Q: What does r2SCAN give for hexagonal La2O3 in P-3m1, no. 164 (remark: without LO-TO splitting)?
A: The top zone-centre optical mode is 441 cm^-1.
When La2O3 (P-3m1) is measured, the highest zone-centre phonon is 408 cm⁻¹ (single crystal, Raman spectroscopy).